At the DFT-PBEsol level, the (101) surface of Ba4SnP (space group P4/mmm) (18.2 Å film) shows a work function φ of 1.81 eV.

According to DFT-r2SCAN, ScGaN<sub>2</sub> (space group R-3m, #166) (-1% uniaxial strain along [0001]) (remark: without LO-TO splitting) has a highest Γ-point phonon frequency of 663 cm-1.

At the r²SCAN+U level, Na2PuO4 (space group Pbam) shows a calculated minimum direct band gap of 1.39 eV and a calculated SOC-corrected band gap of 1.22 eV.

At the r²SCAN+D3(BJ) level, W<sub>4</sub>Se<sub>5</sub>STe<sub>2</sub> (space group P1, #1) shows a crystallographic density D<sub>x</sub> of 9.093 g/cm3, a ⟨d<sub>NN</sub>⟩ of 2.518 Å, an a-axis length of 6.675 Å, a lattice parameter b of 6.675 Å, a c of 6.982 Å and an average nearest-neighbor distance around S (CN = 3) of 2.414 Å.

At the BLYP level, TlCl (space group Pm-3m, #221) shows a bulk elastic modulus of 18 GPa. In the lab, it shows a bulk modulus of 23.63 GPa (CsCl type, single crystal, 298 K, adiabatic, ultrasonic pulse).

At the r²SCAN+rVV10 level, NiBSe3 (space group C2/m) (at 300 K) shows a median free path ℓ of the phonons that carry heat of 200 nm, a median phonon group velocity (heat-carrying modes) of 3.1 km s⁻¹ and a κ-weighted median phonon relaxation time of 52 ps.

According to DFT-r2SCAN, Sc<sub>3</sub>Mg<sub>2</sub>Hf<sub>2</sub> (space group Cmmm, #65) has a Re(ε) at 633 nm of -2.5 and an imaginary part of the dielectric constant at a wavelength of 633 nm of 22.

According to r²SCAN+U, Tl2CuNiF6 (space group P4/mmm) has an occupation n_3d per Ni atom of 8.1, a band center ε_3d − E<sub>VBM</sub> of occupied Ni states of -2.47 eV, an occupation n_2p per F atom of 5.7 and a band center ε_2p − E<sub>VBM</sub> of occupied F states of -3.62 eV.

At the r²SCAN+rVV10 level, Cs<sub>2</sub>InAmI<sub>6</sub> (space group Fm-3m, #225) shows a net spin moment of 0.00 Bohr magnetons per atom.

According to r²SCAN+U, BaNdMn2O5 (space group P4/mmm) has a dip position in the reflection spectrum of 730 nm and a reflectance at the dip minimum of 6 %.

According to r²SCAN with HSE06 band edges, S on N's site in β-TaON (space group P21/c) (remark: further charges may be stable) has a N<sub>unpaired</sub> (q = +1) of 0.00 and a N<sub>unpaired</sub> (q = 0) of 1.

According to DFT-PBEsol, CrOF<sub>2</sub> (space group P4/mmm, #123) (remark: not the ground state) has a cell volume per atom of 12.7 A^3/atom.

According to DFT-r2SCAN, Li2SrTa2O7 (space group Cmcm) has a cell volume per atom of 11.8 A^3/atom. In experiments on Li2SrTa2O7 (I4/mmm), the volume is 11.83 Å³/atom (diffraction).

According to r²SCAN+rVV10, Bi$_2$Ir (space group C2/m) has an elastic tensor component C<sub>46</sub> of -15.1 GPa.

At the DFT-HSE06 level, a complex of oxygen-site nitrogen and indium-site zinc (N<sub>O</sub>–Zn<sub>In</sub>) in bixbyite In<sub>2</sub>O<sub>3</sub> (space group Ia-3, #206) shows a μ<sub>spin</sub>(q = +4) of 0 μB, a μ<sub>spin</sub>(q = +3) of 1 μB, a μ<sub>spin</sub>(q = +2) of 2 μB, a μ<sub>spin</sub>(q = +1) of 1 μB and a μ<sub>spin</sub>(q = -1) of 1 μB.

At the DFT-HSE06 level, HfZr<sub>7</sub>C<sub>4</sub>N (space group R3m, #160) shows a ΔE<sub>f</sub> of -1.02 eV/atom.